First-principles data

crystal	space group	system	theory	remark	calculated bandgap [eV]	measured
As3Cd2SbSi2	Pc, no. 7	-	r²SCAN+rVV10	-	1.05	-
Ba4BiO8Y	Cmmm, no. 65	with the lattice vectors of Ba4YSbO8	DD-r²SCANH	-	4.50	-
B2Ta2W	P4/mbm, no. 127	-	r2SCAN meta-GGA	-	0.00	-
C2F2O4Xe	C2/m, no. 12	1.5 GPa	v2-sregTM	-	3.23	-
InKSe2	C2/c, no. 15	-	vdW-DF3-opt2	it relaxed far from the starting structure	1.38	InKSe2 (C2/c): optical gap = 2.71 eV (at an unstated temperature, from a Tauc plot of absorption, on a film)
C12H13IN2O4	P21, no. 4	-	HSE06 hybrid DFT	-	3.53	-
BaO3Zr	R-3c, no. 167	-	TM	-	3.28	BaO3Zr (Pm-3m): band gap = 5.1 eV (powder, UV-vis diffuse reflectance)
C12H12Cl3FN4O3S	P1, no. 1	-	HSE06 hybrid DFT	-	4.35	-
O14SnTi3Y4	R-3m, no. 166	-	HSE06 hybrid DFT	-	4.77	-
Li5CoCl8	Cmmm	-	HSE06 hybrid DFT	-	3.63	-
In2NZr6	Fm-3m, no. 225	-	r2SCAN meta-GGA	-	0.00	-
As3O12TiTl3	P213, no. 198	-	HSE06 hybrid DFT	-	3.41	-
TaW2MoN4	P-6m2	(11-20) surface, 7.1 Å film	HSE06 hybrid DFT	-	0.00	-
AlGaNP	P3m1, no. 156	3 GPa	DFT (PBEsol)	-	0.00	-
BaSr3Ti4O12	I4mm	-	r2SCAN meta-GGA	-	2.26	Ba0.25Sr0.75TiO3 (alloy, Pm-3m): band gap = 3.4 eV (film, UV-vis spectrophotometry)
Al2Ga3O12Y3 garnet	-	-	r2SCAN meta-GGA	-	4.64	-
K3LiMgAlSbAs2	Ibam	-	HSE06 hybrid DFT	-	1.76	-
CaGa2Ni2	-	slab model of the (100) surface, around 8 angstroms thick, outermost calcium swapped out for strontium	HISS	-	0.00	-
SrScZn2Ga2	P-3m1	-	HISS	-	0.00	-
SnZrMoS6	P3m1	-	OFR2	-	0.00	-
GaIn5P4Sb2	Pmm2, no. 25	-	HSE06 hybrid DFT	-	0.57	-
Cs3Er(AsO4)2	P-3m1	-	HSE06 hybrid DFT	4f levels left out	5.88	-
KO4PbRh	Imma, no. 74	-	HSE06 hybrid DFT	-	1.56	-
SrMo0.1W0.9O4	I41/a, no. 88	statistically disordered mixed crystal	HSE06 hybrid DFT	-	5.56	-
MnFeO(PO4)	Pnma	-	HSE06 hybrid DFT	-	2.12	-
Lu4Al2O9	P21/c	-	HSE06 hybrid DFT	-	5.80	-
Mg2Pt9Sn	P4/mmm	-	HSE06 hybrid DFT	-	0.00	-
CeTe2Tl	R-3m, no. 166	-	r²SCAN+rVV10	-	0.98	-
AlS	P-3m1, no. 164	-	v2-sregTM	-	1.66	-
C8H14N4O4S2Zn	C2/c	-	HSE06 hybrid DFT	-	3.79	-
Ag3B7BrO13	F-43c, no. 219	-	HSE06 hybrid DFT	-	1.41	-
CsRbBa2Hf2Ta2O12	P-4m2	-	HSE06 hybrid DFT	-	4.31	-